Simulation summary

Task: estimate the HSE06 result for Ga₂BAs₃O₁₂ in #5.
Answer: calculated band gap 5.59 eV

Task: estimate the r2SCAN result for BeFeMnSi in #216 (no spin).
Answer: calculated band gap 0.00 eV

Q: What does r2SCAN give for SrNaBrCl₂ in #186?
A: The calculated band gap is 5.27 eV.

In the lab, InP (P63mc) shows a band gap of 1.42 eV (nanostructure, 300 K, photoluminescence).
Q: What does HSE06@PBE give for a (101̄0) slab of wurtzite InP (7.3 Å film)?
A: The calculated band gap is 1.76 eV.

Task: estimate the HSE06 result for ordered Si₀.₅Ge₀.₃₇₅Sn₀.₁₂₅ in #6.
Answer: calculated band gap 0.60 eV

In experiments on HgSe (F-43m), the band gap is 0.0 eV (zero-gap material).
Task: estimate the PBE result for wurtzite HgSe.
Answer: calculated band gap 0.00 eV

Task: estimate the HSE06 result for AlBaGeH in #156.
Answer: calculated band gap 1.21 eV

Q: What does PBEsol give for Al₂Ru₃Nb in #164?
A: The calculated band gap is 0.00 eV.

Task: estimate the r2SCAN result for Ba₂IBrF₂ in #99.
Answer: calculated band gap 4.53 eV

Q: What does HSE06 give for K4(SO4)Te in P3m1?
A: The calculated band gap is 3.87 eV.

Q: What does HSE06 give for Li₂S in #186?
A: The calculated band gap is 4.57 eV.

Task: estimate the HSE06 result for LiSiON in #9.
Answer: calculated band gap 5.73 eV

Q: What does HSE06 give for ilmenite-type LiAsO₃?
A: The calculated band gap is 5.85 eV.

Q: What does DD-RSH-CAM with spin-orbit coupling give for Cs2Tl3I5Br2 in P4/mmm?
A: The calculated band gap is 1.63 eV.

Q: What does HSE06 give for YLi₂KF₆ in #225?
A: The calculated band gap is 7.45 eV.

Task: estimate the HSE06 result for Sn3O2F2 in P-421c.
Answer: calculated band gap 3.63 eV